## Co2BiSbO6 (R-3), spins ferromagnetic
PBEsol results
computed bandgap: 0.00 eV

## ZnIn2Te2Se2 (C2, No. 5)
r2SCAN+rVV10 and r2SCAN results
effective LO phonon energy ħω_LO: 23 meV

## WMoRh4 intermetallic (C2/m, No. 12)
r2SCAN results
D(E_F): 1.01 per eV per atom

## Cs2PbClBr5 (I4mm, No. 107)
HSE06 results
average volume per atom: 38.6 A^3/atom

## B2PN (Amm2, No. 38)
mTASK results
onset of the high-absorption region (α ≥ 10/μm): 2.785 eV
R(589 nm): 21.38 %
refractive index at 589 nm: 2.720
k at 589 nm: 0.001
refractive index at 193 nm: 1.846
k at 193 nm: 0.682

## Sr4HfN4 (P-1)
r2SCAN results
B/G ratio: 2.22
longitudinal elastic wave velocity (v_l): 4.70 km/s
transverse speed of sound: 2.49 km/s
v_m: 2.79 km/s
Debye temperature: 308 K
minimum lattice contribution to the thermal conductivity: 0.74 W/m·K

## Y4Te3Se4 (C2/m, No. 12), p-type carriers
r2SCAN + spin-orbit coupling results
Seebeck coefficient S at T = 900 K and doping concentration 1e+18 cm⁻³: 736 uV/K
Seebeck coefficient S at T = 900 K and doping concentration 1e+19 cm⁻³: 542 uV/K
Seebeck coefficient S at T = 900 K and doping concentration 1e+20 cm⁻³: 344 uV/K
Seebeck coefficient S at T = 900 K and doping concentration 1e+21 cm⁻³: 150 uV/K

## manganese aluminum telluride MnAl2Te4 (I-4, No. 82)
r2SCAN+rVV10 shifted to the HSE06 gap results
refractive index perpendicular to the c axis at 589 nm: 2.84
n_c(589 nm): 2.83

## rhombohedral La2Ni7
r2SCAN + spin-orbit coupling results
net spin magnetization: 0.12 T
measured: La2Ni7 (P63/mmc): saturation moment per atom = 0.06778 μB (polycrystal, in a saturating field, 5 K, magnetisation to 9 T)

## LaGa2Ge (P4/mmm)
r2SCAN results
interband part of Im ε(ω) at a photon energy of 0.5 eV: 88
interband part of Im ε(ω) at a photon energy of 0.75 eV: 65
interband part of Im ε(ω) at a photon energy of 1 eV: 38
interband part of Im ε(ω) at a photon energy of 1.25 eV: 33
interband part of Im ε(ω) at a photon energy of 1.5 eV: 28
interband part of Im ε(ω) at a photon energy of 2 eV: 26

## Bi2(SeO3)3 (P2_1/c, No. 14), Bi-site Pb (Pb_{Bi}), site 4e at 0.33 0.13 0.69
r2SCAN with HSE06 band edges results
N_unpaired (q = +1): 0.00
N_unpaired (q = 0): 1
N_unpaired (q = -1): 0.00

## amorphous Nb2O5, Ag on Nb's site, mean over sites
HSE06 results
remark: this method failed its lab check; a learned potential made the glass
transition level ε(-/0) measured from the VBM: 1.68 eV
transition level ε(-/0) measured down from the CBM: 2.63 eV
transition level ε(2-/-) measured from the VBM: 2.18 eV
transition level ε(2-/-) measured down from the CBM: 2.13 eV
transition level ε(3-/2-) measured from the VBM: 1.95 eV
transition level ε(3-/2-) measured down from the CBM: 2.36 eV

## SrAgAuGa2 intermetallic (Imm2, No. 44)
r2SCAN results
color coordinate L*: 85
CIELAB a* (+ red, − green): -1
CIELAB b*: 1
chroma in the CIE L*a*b* colour space: 2

## thallium rhodium fluoride Tl2RhF6 (P-3m1, No. 164)
r2SCAN results
distance to the convex hull: 10 meV atom⁻¹
crystal binding energy relative to isolated atoms: 3.58 eV/atom
ρ_calc: 7.18 g/cc
ΔH_f (incl. SOC): -1.883 eV/atom

## crystalline MoV/a-ZrO2 interface, with 2 interfacial O atoms per nm²
r2SCAN with HSE06 band edges results
remark: a learned potential made the glass; doubtful
barrier height Φ_Bp: 4.044 eV

## WPd4 (I4/m)
EAM (force field) results
elastic modulus C44: 58.98 GPa
Poisson's ratio (Hill): 0.397
polycrystalline longitudinal elastic wave velocity v_l: 3.980 km/s
polycrystalline transverse sound velocity: 1.647 km/s
Debye temperature Θ_D from the average sound velocity: 222.3 K

## Ti3Sn intermetallic (Pm-3m, No. 221), (1 0 0) face, top layer TiSn, then 2 Ti
r2SCAN results
electron work function: 4.00 eV

## RbMgCl3 (Pm-3m), -1% biaxial strain in the (110) plane
r2SCAN+D4 results
remark: without LO-TO splitting
highest-frequency Γ mode without LO–TO splitting: 299 cm⁻¹

## cobalt aluminum boride Co2AlB2 (Cmmm, No. 65)
r2SCAN results
color coordinate L*: 69
CIELAB a* (+ red, − green): 3
CIELAB b*: 2
chroma in the CIE L*a*b* colour space: 4

## Pd3Ga7 intermetallic (Im-3m, No. 229)
r2SCAN results
ħω_p (intraband, unscreened): 5.21 eV
lowest plasmon energy: 14.15 eV
quasi-static Q_LSPR (−ε_1/ε_2) at 633 nm: 0.36
total solar absorptance of an opaque surface: 34 %
daylight transmittance of a 10 nm film: 16 %
avg. Im ε_inter for λ from 800 to 2500 nm: 35

## Ca4Ag3Zn intermetallic (Pmm2, No. 25)
r2SCAN results
(ρλ)_max (worst transport axis): 23.6 ×10⁻¹⁶ Ω m²

## BeGeAsP (I2_12_12_1, No. 24)
HSE06 + spin-orbit coupling results
undoped electrical conductivity over relaxation time at 600 K: 1e-05 ×10¹⁸ per Ω m s
undoped electrical conductivity over relaxation time at 900 K: 0.0018 ×10¹⁸ per Ω m s

## MnCu3Al4 intermetallic (R-3m, No. 166), (10-17) face
r2SCAN results
surface energy σ: 1.47 J/m^2

## CrSbO5 (C2/c, No. 15), at 300 K
r2SCAN+U results
median MFP of heat-carrying phonons: 48 nm
median v_g of heat-carrying phonons: 3.0 km/s
median relaxation time of heat-carrying phonons: 14 ps